Computed values

crystal	space group	system	functional	remark	result
hexagonal Pd2Ge	P-62m	-	r2SCAN	without LO-TO splitting	top zone-centre optical mode 237 cm-1
monoclinic Na<sub>2</sub>ZnGeO<sub>4</sub>	Pc	-	r2SCAN	signs depend on the cell's orientation	e<sub>31</sub> 0.04 C/m2; e<sub>32</sub> -0.02 C/m2; e<sub>33</sub> -0.02 C/m2; e<sub>35</sub> -0.31 C/m2
tetragonal Ba<sub>3</sub>SiO<sub>5</sub>(112)/cubic PbS(110)	-	-	r2SCAN+rVV10	-	shortest interatomic distance across the interface 2.15 Å; interface dipole -2.89 eV
rhombohedral CsKS	R-3m	-	MACE-MPA-0 (machine-learned potential)	-	wavenumber of the lowest-lying optical phonon at the Brillouin zone centre (negative if imaginary) 45.69 cm-1
Sc2SnP	Cmcm	-	r2SCAN	-	absorptive part ε<sub>2</sub> of the interband dielectric function averaged from 800 to 2500 nm 15
Na2CdPbO4	P2/m	-	BEEF-vdW	-	effective mass of electrons 0.28 mₑ
ecandrewsite (ZnTiO<sub>3</sub>)	-	-	a hybrid's calculation of manganese's light (HSE06 ΔSCF on r2SCAN+U's structure, scaled to measurement)	-	Mn²⁺ emission energy 1.75 eV
InAl4Sb5	Imm2	interstitial H, in the growth that favours it most	r2SCAN+rVV10 with HSE06 band edges	-	defect formation energy with E<sub>F</sub> halfway between the VBM and CBM 1.54 eV
tetragonal Hf<sub>2</sub>Co (332) surface	I4/mcm	-	r2SCAN	-	workfunction 3.9 eV
orthorhombic Cr<sub>2</sub>RhPt	Pmm2	-	r2SCAN	-	V/N 14 Å³ per atom
TaCoNiPt	Pmmm	-	r2SCAN	-	product of resistivity and electron mean free path along the least favourable axis 38.6 ×10⁻¹⁶ Ω m²
TlMgTiBr6	Cc	-	r2SCAN+U+rVV10	-	distance to the convex hull 35 meV/atom; D<sub>calc</sub> 4.42 g/cc; SOC-corrected formation energy -1.370 eV/atom
tetragonal Ca<sub>2</sub>Ni<sub>4</sub>SnGe<sub>3</sub>	P-4m2	-	r2SCAN	-	ε<sub>2</sub>^inter(0.5 eV) 53; ε<sub>2</sub>^inter(0.75 eV) 62; ε<sub>2</sub>^inter(1 eV) 36; ε<sub>2</sub>^inter(1.25 eV) 23; ε<sub>2</sub>^inter(1.5 eV) 19; ε<sub>2</sub>^inter(2 eV) 10
Ra2Mg(BO3)2	R-3m	-	r2SCAN	-	V<sub>zz</sub>(B) 2.62 ×10²¹ V/m²; electric field gradient asymmetry η at the boron nucleus 0.00; abs(C<sub>Q</sub>) for B 2.57 MHz; highest pure quadrupole resonance frequency of boron 1.29 MHz; V<sub>zz</sub>(O) -7.07 ×10²¹ V/m²; electric field gradient asymmetry η at the oxygen nucleus 0.68
Cu2MgSiSeS3	Cm	Al on Mg's site	r2SCAN with HSE06 band edges	-	unpaired-electron count n<sub>unp</sub> at a net charge of +1 0.00; unpaired-electron count n<sub>unp</sub> at a net charge of 0 1; unpaired-electron count n<sub>unp</sub> at a net charge of -1 0.00
tetragonal Cu<sub>2</sub>Ag<sub>7</sub>	I4/mmm	-	r2SCAN	-	DOS at E<sub>F</sub> 0.26 per eV per atom